First-principles data

PBE predicts that Cr2 O5 P1 in I4₁/amd has a D_calc of 3.94 g/cm3, a decomposition energy (negative if stable) of 72 meV atom⁻¹, a cohesion energy of 5.34 eV per atom and a total density of states (TDOS) at E_F of 0.38 per eV per atom.
LDA gives a two-dimensional structure of O1 Tl2 in R3̄m (1 layer) a cleavage energy of 0.3 J/m2.
r2SCAN predicts that CsAu in P42/nmc has a computed band-gap energy of 1.3 eV. As measured, CsAu (CsCl type, Pm-3m) has an optical gap of 2.6 eV (298 K).
r2SCAN gives Ag1 H2 Rh1 in R3̄m a D_calc of 9.51 g/cm3, a decomposition energy (negative if stable) of 7 meV atom⁻¹, a cohesion energy of 3.25 eV per atom and a total density of states (TDOS) at E_F of 0.23 per eV per atom.
r2SCAN predicts that Ba1 H4 Pd2 in I4/mmm has a volume per atom of 16 Å³ per atom.
HSE06 predicts that In1 N3 Sc2 in I4/mmm (+2.4% uniaxial strain along [001]) has a computed E_g^dir of 1.625 eV.
r²SCAN+rVV10 predicts that WOBrCl in C2/m has a minimum plasma frequency over polarization directions of 0.48 eV, a solar-weighted absorptance of a planar surface of 61 %, a LSPR quality factor −ε′/ε″ (λ = 633 nm) of 0.00 and a reflectance at 633 nm of 39 %.
PBE+D3(BJ) gives a sheet of WMoS2Se2 in Pm (2 layers) a cleavage energy of 0.6 J/m2.
r²SCAN+rVV10 gives B2 F7 Ga1 in Cm a volume per atom of 14 Å³ per atom.
a Pourbaix diagram (r²SCAN, with tabulated energies of ions and oxides) gives Li2 O3 Tc1 in C2/c (pH: 7) an energy above the Pourbaix hull at pH = 7 and E = 1.23 V of 0.58 eV per atom, a mole fraction of constituent elements other than O and H leached or evolved as gas at 1.23 V, pH 7 of 100 % and a V(O-containing solid products)/V(parent) at pH 7, E = 1.23 V of 0.0.
DD-r²SCANH predicts that Be2 F2 O4 S1 in I4̄2d has a computed band-gap energy of 12.4 eV.
HSE06+D3 predicts that Cu3Ge4Te2I7 in P3m1 has a computed band-gap energy of 0.9 eV.
a learned potential, harmonic, on a structure that the potential relaxed and DFT didn't predicts that K3CuSi4 in Cmcm has a lowest Γ-point optical phonon frequency from a machine-learned potential (negative if imaginary) of -89 cm^-1, a highest Γ-point phonon frequency without LO-TO splitting (machine-learning potential) of 478 cm^-1, a phonon ω_min over cell-doubling q (ML potential, < 0 if imaginary) of -85 cm^-1, a frequency of the most unstable phonon mode with a machine-learned interatomic potential (negative, or 0 if all modes are stable) of -89 cm^-1 and a MLIP maximum phonon frequency of 479 cm^-1.
PET-MAD corrected by r²SCAN, by heating in classical dynamics gives CsWSbO6 in Ima2 (temperature: 1200) a transition temperature T_tr for the first symmetry change of the mean structure (MD, DFT-corrected interatomic potential) of 562 K.
PBEsol gives Al2 As1 Ga1 P2 in I4̄m2 a bulk modulus K of 81 GPa.
HSE06+D3 predicts that I1 P1 S1 in P2₁/c has a computed band-gap energy of 2.8 eV.
r²SCAN+rVV10 predicts that Pb3Cu2Si2S8 in C2 has a D_calc of 5.11 g/cm3, a decomposition energy (negative if stable) of 76 meV atom⁻¹ and a cohesion energy of 4.03 eV per atom.
PBEsol+DMFT at 300 K with a fixed double counting gives NiZr4S8 in P3m1 (double counting: fixed, kelvin: 300) a smaller of the magnetic-ion shares of the valence and conduction band edge states in DMFT, taken as 0 when no gap exists or a wide band sets it of 0.0 %.
PBE gives Ge1 Si3 Ta2 in P4mm a ΔH_f of -0.3 eV per atom.
PBE+D3(BJ) predicts that a sheet of PtS2 in P-3m1 (2 layers) has a cleavage energy of 0.6 J/m2.
r²SCAN+U gives NaCo2O4 in C2/m a volume per atom of 11 Å³ per atom.
r2SCAN gives Ga2 Li6 Pb1 in P3̄m1 (no spin) a D_calc of 4.38 g/cm3, a cohesion energy of 2.36 eV per atom and a total density of states (TDOS) at E_F of 0.20 per eV per atom.
revPBE predicts that C1 Hf1 N1 Ta1 in P3m1 has a volume per atom of 12 Å³ per atom.
PBEsol predicts that Ge1 Pt2 Si1 in Pmm2 (on the lattice of Ni2GeSi) has a mean NN distance of 2.333 Å and a ⟨d⟩ from the Pt site to its 10 NNs of 2.536 Å.
PBE predicts that Ba2Sc4Ac2O11 in Pmmm has a decomposition energy (negative if stable) of 0 meV atom⁻¹.
HSE06 gives CaBiO2I in P21/m a computed smallest direct band-gap energy E_g,dir of 4.44 eV.
r²SCAN+rVV10 gives La1 O1 Sb1 Zn1 in P4/nmm a computed band-gap energy of 0.2 eV.
HSE06 predicts that rosiaite-type CaSb₂O₆ has a computed band-gap energy of 4.8 eV. In the lab, CaSb2O6 (P-31m) shows a band gap of 3.6 eV (layered structure).
optB86b-vdW predicts that O3 Pb1 Tl4 in R3̄m has a volume per atom of 22 Å³ per atom.
PET-OMAD-S (machine-learned potential) predicts that Cu2 Ni1 Zn1 in P4/mmm has a modulus of rigidity (Hill average) of 65.09 GPa, a Young's modulus (Voigt–Reuss–Hill average) of 171.8 GPa, an elastic constant C11 of 205.8 GPa, an elastic constant C12 of 140.6 GPa, an elastic constant C13 of 130.1 GPa and an elastic constant C33 of 212.6 GPa.
r2SCAN predicts that Na2CuNbS4 in P-42m has a volume per atom of 33 Å³ per atom.
HSE06 gives Ag1 Br2 Cs1 in Cmcm a computed band-gap energy of 3.3 eV.